formula, space group, system, functional, remark, result, measured
YIr3P2, C2/m, -, DFT (r2SCAN), -, orbital-resolved DOS at E_F for Y 4d (eV⁻¹ per Y atom) 0.18; orbital-resolved DOS at E_F for Ir 5d (eV⁻¹ per Ir atom) 0.22; orbital-resolved DOS at E_F for P 3p (eV⁻¹ per P atom) 0.10, -
Th5Pt4Cd, Pbam, -, DFT (r2SCAN), -, net magnetic moment μ 0.05 μB per atom, -
Rb2NaMoF6, Fm-3m, -, r2SCAN+U, -, modulus of rigidity 25.5 GPa; elastic modulus (E) 64.6 GPa; negative ratio of transverse to axial strain 0.27; ρ 4.19 g/cm3; bulk modulus B 46.0 GPa; universal anisotropy index (5G_V/G_R + K_V/K_R − 6) 0.32, "density 4.13 g/cm³ (elpasolite, powder)"
K2NpSe3, C2/m, -, r2SCAN+rVV10, -, formation energy relative to the convex hull 0.0 meV per atom; cohesion energy 4.11 eV/atom; ρ 5.03 g/cm3; formation energy with SOC -1.629 eV/atom, -
CoGaAlO4, P41, -, r2SCAN+U, -, C16 -0.4 GPa, -
Ba3TlBr, P21/m, T = 300 K, r2SCAN+rVV10, -, frequency ω at which the normalized cumulative κ_L reaches 50% 21 cm-1; frequency ω at which the normalized cumulative κ_L reaches 90% 62 cm-1, -
Au2CuAl, P4/mmm, -, DFT (r2SCAN), -, interband contribution to ε_2 at 3 eV 11; interband contribution to ε_2 at 5 eV 5.0, -
BaPr2Sc2O7, P42/mnm, vacancy on the Sc sublattice, r2SCAN with HSE06 band edges, -, unpaired-spin count for q = +3 0.00; unpaired-spin count for q = +2 1; unpaired-spin count for q = +1 0.00; unpaired-spin count for q = -2 1; unpaired-spin count for q = -3 0.00, -
C4H9N5, C2/c, "biaxial ε_∥ = -1%, (001) plane", optB88-vdW, -, volume per atom 8.3 Å³ per atom, "unstrained C4H9N5 (C2/c): volume 8.69 Å³/atom (150 K, diffraction)"
Na4Ca(CN2)3, Im-3m, (110) facet, DFT (r2SCAN), -, specific surface energy 0.74 J m⁻², -
Y2MgPt4Ge3, P-4m2, -, DFT (r2SCAN), -, electronic density of states at the Fermi level N(E_F) 0.63 per eV per atom, -
Li2MnPaSe4, I-4m2, -, DFT (r2SCAN), -, net magnetic moment μ 0.00 μB per atom, -
In2Al4N3As3, P3m1, -, DFT (r2SCAN), -, lowest q = 0 optical phonon frequency ν_opt (minus sign if imaginary) 43.07 cm-1, -
FrNdZnSe3, Cmcm, -, hybrid DFT (HSE06), 4f levels left out, calculated E_g 2.86 eV, -
gadolinium triiodide, C2/m, -, r2SCAN+rVV10, -, closest Gd–I contact distance 3.05 angstrom, -
Mg2Cu3Ge, P63/mmc, -, DFT (r2SCAN), -, formation energy -0.21 eV/atom, -
Th(HSO4)2(SO4), P-1, -, DFT (r2SCAN), -, electronic dielectric constant 2.68; ε_ion 5.70; refr. index 1.64; birefringence 0.062; sub-bandgap reflectance 0.059; electronic contribution to the polarizability 19.5 Å³ per formula unit, -
SrCuF4, I4/mcm, -, r2SCAN+U, -, volume per atom 14.1 Å³ per atom, volume 14.16 Å³/atom (diffraction)
a-Si0.54B0.36Zn0.1O1.72, -, -, r2SCAN+rVV10, a learned potential made the glass; the cells have voids, Cahill-Pohl minimum thermal conductivity at 300 K 0.95 W m-1 K-1; high-temperature amorphous limit of thermal conductivity (Cahill–Pohl) 1.1 W m-1 K-1; v_L 5.13 km s⁻¹; shear wave velocity 2.97 km s⁻¹, -
YTaCo2, P4/mmm, -, DFT (r2SCAN), -, Fermi-level DOS including spin-orbit effects 0.45 per eV per atom; cohesive energy with SOC 5.35 eV/atom, -
amorphous Al74Si18Y8 oxide, -, -, r2SCAN+rVV10, a learned potential made the glass, Cahill-Pohl minimum thermal conductivity at 300 K 1.3 W m-1 K-1; high-temperature amorphous limit of thermal conductivity (Cahill–Pohl) 1.7 W m-1 K-1; v_L 7.38 km s⁻¹; shear wave velocity 4.00 km s⁻¹, -
Sr2FeRuO6, Fm-3m, -, DFT (r2SCAN), -, maximum magnetic moment on an individual atom 3.77 Bohr magnetons; magnetization 0.00 T; energetic preference for ferromagnetism over the lowest-lying alternative ordering -92 meV per magnetic atom, -
Zr2Au, C2/m, -, DFT (r2SCAN), -, C44 32.9 GPa; C55 54.7 GPa; C66 59.3 GPa; C15 -6.9 GPa; C25 12.1 GPa; C35 -6.8 GPa, -
amorphous Si0.8Hf0.2O2 on monolayer WSe2, -, -, dielectric-dependent PBE0, a learned potential made the glass; this method failed its lab check, calculated band-gap energy of the gate insulator 8.956 eV, -